Calculated properties

Y₃Ir₂Cu₂Si₄ (Immm) by r2SCAN -> states at the Fermi level per eV per atom of its element (Y 4d) 0.91, states at the Fermi level per eV per atom of its element (Ir 5d) 0.26, states at the Fermi level per eV per atom of its element (Cu 3d) 0.099, states at the Fermi level per eV per atom of its element (Si 3p) 0.24
C₈H₇N₃O (P2₁/c) by r2SCAN+rVV10 -> distance to the next valence band 0.00 eV
La₂Cu₂Al (C2/c) by r2SCAN -> absorption of a small sphere in water (400 to 700 nm) 22 μm²/μm³, absorption of a small sphere in water (700 to 1350 nm) 4.3 μm²/μm³
YAlO3 (Pnma), at 6 GPa by LDA -> volume 9.6 Å³ per atom; vs lab value: YAlO3 (P63/mmc) at ambient pressure: volume 12.34 Å³/atom (diffraction)